Computed values

compound, symmetry, system, method, remark, computed E_g [eV], experiment
FeInB2O6, "R-3, no. 148", -, HSE06, -, 3.72, -
chalcopyrite copper aluminium diselenide, -, -, HSE06, -, 2.28, "band gap 2.7 eV (chalcopyrite, direct)"
CdNiF6, R-3, -, HSE06, -, 3.97, -
Ag2Sr3Ge3, "Cmcm, no. 63", -, r2SCAN, -, 0.00, -
AuKP2, "C2/c, no. 15", -, HSE06, -, 0.86, -
GaAl3N4, P-4m2, -, HSE06, -, 4.48, "Al0.75Ga0.25N (alloy, wurtzite, P63mc): band gap 5.25 eV (film, 300 K, deep-UV photoluminescence)"
Ni3Co3Si2, "R3m, no. 160", -, r2SCAN, -, 0.00, -
La2Ir4ZnGa3, P-4m2, -, r2SCAN, -, 0.00, -
GaCa11Sb9, "Iba2, no. 45", -, HSE06, -, 1.38, -
RbNa3N4O12, "R32, no. 155", -, HSE06, -, 4.95, -
Sn4SSe2Te, "R3m, no. 160", -, HSE06, "doubtful: the cells may differ in a second way, such as a distortion that only some of them made, so their differences needn't come from the stated change", 0.34, -
Cd2TaTi3C2, "P3m1, no. 156", -, HISS+SOC, -, 0.00, -
Rh2Ca13, "P-1, no. 2", -, r2SCAN, -, 0.00, -
Y10Ge3Se7, "C2/m, no. 12", -, HSE06, -, 0.00, -
ScBaLiSe3, "Cmcm, no. 63", -, HSE06, -, 1.96, -
Ti2RuCu, P4/mmm, -, HSE06, -, 0.00, -
PdRuHf2P2, "P-4m2, no. 115", -, HSE06, -, 1.22, -
paraelectric antimony sulfide iodide, "Pnma, no. 62", -, PBEsol, -, 1.49, "band gap 1.89 eV (paraelectric orthorhombic Pnma, single crystal, 300 K, optical absorption spectroscopy)"
Pd3GeSe, "Pmc21, no. 26", -, r2SCAN, -, 0.00, -
potassium phosphide (K3P), "P63/mmc, no. 194", -, GW (G0W0@r2SCAN), -, 1.10, -
AgCuB2Se4, "I-4, no. 82", -, ωB97X, -, 7.04, -
Ga2SeS2, "Cm, no. 8", -, r2SCAN+D4, -, 1.32, -
NiPbNa2O4, "P2/m, no. 10", -, HSE06, -, 2.22, -
CuScO2, -, "slab cut parallel to the (11-20) plane, thickness t ≈ 10 Å", HSEsol, -, 3.57, -
Zn4PdNi3As4, "P-43m, no. 215", -, r2SCAN, -, 0.00, -
MgZn3Se4, P-43m, -, HSE06, -, 2.69, -
Nb2CoCa3O9, "P21/c, no. 14", -, r2SCAN+U, -, 2.91, -
Ga4Ca3O9, "Cmm2, no. 35", -, r2SCAN, -, 3.37, -
AmLi2Br6, "P-31m, no. 162", -, HSE06, -, 1.09, -
tellurium (Te), "R-3, no. 148", under an applied pressure of 1.5 GPa, r2SCAN, -, 0.53, Te (P3121) at ambient pressure: band gap 0.34 eV (300 K)
Mo4V3Nb4, "C2/m, no. 12", -, r2SCAN, -, 0.00, -
bismuth selenobromide (BiSeBr), "P63mc, no. 186", +2.25% (0001) biaxial strain, r2SCAN+D3(BJ)+SOC, -, 0.72, unstrained BiSeBr (Pnma): optical gap 1.54 eV (light polarised E perpendicular to c)